Simulation summary

BeSb2 (C2/c), As substituting for Sb (site 2 of 5), 1 in 32 / r²SCAN / lattice constant a: 11.89 Å / lattice constant b: 11.89 Å / lattice constant c: 9.290 Å / mean distance from the doped site to its 2 nearest neighbours: 2.298 Å / change in volume per atom: -0.948 %
CdI2-type silicon disulfide, under 8 GPa pressure / HSE06+D3 / lattice constant a: 3.193 Å / lattice constant c: 5.309 Å / density: 3.267 g/cm³ / mean distance to the nearest neighbour: 2.255 Å / shortest distance from S to its first shell of neighbours: 2.255 Å / longest distance from S to its first shell of neighbours: 2.255 Å; vs experiment: SiS2 (orthorhombic, Ibam) at ambient pressure: density 2.02 g/cm³
orthorhombic I3OP (Pmn2_1), +1.5% uniaxial strain parallel to [001] / HSE06+D3 / lattice constant a: 11.75 Å / lattice constant b: 6.136 Å / lattice constant c: 5.734 Å / density: 3.436 g/cm³ / mean distance to the nearest neighbour: 2.036 Å / shortest distance from I to its first shell of neighbours: 2.410 Å
orthorhombic CSi2Sn (Pmm2), under 4.5 GPa pressure / r²SCAN (remark: doubtful) / lattice constant a: 4.086 Å / shortest distance from C to its first shell of neighbours: 1.933 Å
cubic copper(I) tetracyanoborate (P-43m) / HSE06 / lattice constant a: 5.441 Å / density: 1.839 g/cm³ / mean distance to the nearest neighbour: 1.277 Å; vs experiment: a = 5.431 Å (X-ray diffraction), density 1.94 g/cm³ (experimental density, not X-ray)
stannite copper cadmium tin selenide / PBE / lattice constant a: 5.918 Å / lattice constant c: 11.610 Å; vs experiment: a = 5.814 Å (tetragonal)
orthorhombic calcium chloride (Pnnm) / SCAN / lattice constant a: 6.227 Å / lattice constant b: 6.474 Å / lattice constant c: 4.139 Å; vs experiment: a = 6.24, c = 4.2 Å (on the paper's own axes)
magnesite (MgCO3) (R-3c) / BLYP / lattice constant a: 4.710 Å / lattice constant c: 15.368 Å; vs experiment: a = 4.633, c = 15.016 Å (magnesite)
rhombohedral CoF6Li2Na (R3), zinc incorporated on the lithium sublattice (ZnLi) (6-fold site), substituted fraction x = 1/8 / PBEsol / lattice constant a: 5.155 Å / lattice constant c: 14.17 Å / mean distance from the doped site to its 6 nearest neighbours: 2.065 Å / change in volume per atom: 0.633 %
BaPd3Ga2 (P6/mmm), Cd substituting for Ga, 1 in 12 / r²SCAN / lattice constant a: 5.823 Å / lattice constant c: 3.972 Å / mean distance from the doped site to its 6 nearest neighbours: 2.715 Å / change in volume per atom: 1.002 %
TaNiCu2 (Pmmn) / r²SCAN / lattice constant a: 4.291 Å / lattice constant b: 5.218 Å / lattice constant c: 4.553 Å / density: 11.95 g/cm³ / mean distance to the nearest neighbour: 2.524 Å
intermetallic RuAl₂ (I4/mmm, #139), bismuth-for-aluminum substitution, substituted fraction x = 1/18 / r²SCAN / lattice constant a: 3.178 Å / lattice constant c: 8.436 Å / mean distance from the doped site to its 14 nearest neighbours: 2.896 Å / change in volume per atom: 3.645 %